[r²SCAN+rVV10] In3SbS2 (space group Pmn21), 121Sb Mössbauer spectrum: isomer shift against InSb (Sb) = -0.56 mm/s, quadrupole coupling (Sb) = -5.71 mm/s, field gradient Vzz (Sb) = 13.0 ×10²¹ V/m², field gradient's asymmetry (Sb) = 0.00
[r²SCAN+rVV10] ZrSSe (space group C2/m): density = 4.466 g/cm³, mean distance to the nearest neighbour = 2.608 Å, lattice constant a = 12.61 Å, lattice constant b = 3.731 Å, lattice constant c = 6.462 Å, β of the conventional cell = 98.37 °
[r2SCAN] Rb3VO(CO3)(O2)2 (space group Cm): static permittivity = 6.5
[r2SCAN] Ca3Cu2In4 (space group C2/m): colour CIELAB (L*) = 84, colour CIELAB (a*) = -2, colour CIELAB (b*) = 14, colour CIELAB (C*) = 15
[r2SCAN] Y10Ge3Bi3 (space group P-62m): states at Fermi level with spin-orbit coupling = 0.67 per eV per atom
[r²SCAN+U] Ce2SiO4Te (space group Pbcm): net moment = 0.25 μB per atom
[r2SCAN] CaYPd4Al2 (space group P-6m2): states at the Fermi level per eV per atom of its element (Ca 3d) = 0.33, states at the Fermi level per eV per atom of its element (Y 4d) = 0.75, states at the Fermi level per eV per atom of its element (Pd 4d) = 0.16, states at the Fermi level per eV per atom of its element (Al 3p) = 0.69
[PBEsol] In2Ga2AsP2Sb (space group P2), under biaxial strain of -2% in the (100) plane: lowest optical phonon at the zone centre (negative if imaginary) = 49.15 cm⁻¹
[r²SCAN+rVV10] Ni3B (001) on top of triclinic HfZrO4 (101) [baddeleyite (-101)]: shortest distance across = 1.34 Å, interface dipole = 1.52 eV
[r²SCAN+rVV10] BaSnS3(011) surface (space group Pnma), top layer S, then Sn, from the bulk band edges: surface ionization energy = 5.79 eV
[HSEsol] kyawthuite (BiSbO4) (space group C2/c): calculated least direct gap = 4.64 eV
[PBEsol+DMFT at 600 K with a fixed double counting, paramagnetic] LaThCo4B4 (space group P4/mmm), double counting: fixed, bands: pbesol, kelvin: 600: paramagnet's gap by DMFT = 0.0 eV, mass enhancement by DMFT = 1.13, electronic heat capacity coefficient γ by DMFT, per formula unit = 8.6 mJ/(mol K²), paramagnet's largest lasting local moment along one axis by DMFT = 0.04 μB, largest instantaneous local moment along one axis by DMFT = 1.42 μB
[r2SCAN] HoIr2 (space group Fd-3m): states at Fermi level with spin-orbit coupling = 0.64 per eV per atom
[vdW-DF3-opt2, Reuss's bound, as under hydrostatic pressure] CrOCl (space group Pmmn): bulk modulus = 30 GPa [experiment: bulk modulus 29 GPa (orthorhombic FeOCl-type layered ambient phase, single crystal, single-crystal x-ray diffraction in diamond anvil cell)]
[r2SCAN] Zn2SnGeP4(110) surface (space group I-4), top layer P, then ZnGe, from the bulk band edges: surface electron affinity = 4.10 eV
[r²SCAN+rVV10] PtAlSe4 (space group P2/m): permittivity at 633 nm (ε1) = 7.5, permittivity at 633 nm (ε2) = 7.9
[r2SCAN] YZr2Zn (space group Immm): width of hyperbolic range = 0.00 eV, mean interband ε2 from 800 to 2500 nm = 34
[r²SCAN+rVV10] Ta3Al2C (100) on top of SrO2 (001): shortest distance across = 1.73 Å, interface dipole = 1.86 eV
[HSE06] Y2Cu2O5 (space group Pna21): electronic permittivity = 3.97, refractive index = 1.99, birefringence = 0.111, reflectance below the gap = 0.110, electronic polarisability = 14.0 Å³ per formula unit
[r2SCAN] Sc3Ir (space group Immm): volume = 20.3 Å³ per atom
[r²SCAN + SOC] TlSe-type InGaTe2 (space group I4/mcm), mobile electrons (remark: The undoped crystal's own electrons and holes change the coefficient by 10 μV/K or more up to 10²⁰ per cm³ at 300 K, up to 10²⁰ at 600 K and up to 10²⁰ at 900 K, and the second set's often at heavier doping and lower temperature too. Those values hang on the overlap, and on giving electrons and holes the same relaxation time. r2SCAN can close a real gap. HSE06 gives these bands a gap of 0.05 eV): Seebeck coefficient at 300 K (doping 1e+18 per cm³) = -16 μV/K, Seebeck coefficient at 300 K (doping 1e+19 per cm³) = -33 μV/K, Seebeck coefficient at 300 K (doping 1e+20 per cm³) = -93 μV/K, Seebeck coefficient at 300 K (doping 1e+21 per cm³) = -24 μV/K
[PET-MAD-S 1.6 (machine-learned potential)] Zn3CdGa2P2N8 (space group P1): lowest optical phonon at the zone centre (negative if imaginary) = 105.8 cm⁻¹
[r2SCAN] Au2CdSiTe4 (space group I-4): density = 7.027 g/cm³, mean distance to the nearest neighbour = 2.641 Å, lattice constant a = 6.290 Å, lattice constant c = 12.48 Å, mean distance from the Cd site to its 4 nearest neighbours = 2.829 Å
[r2SCAN] Mg3Rh3In (space group R-3m): bulk modulus = 114 GPa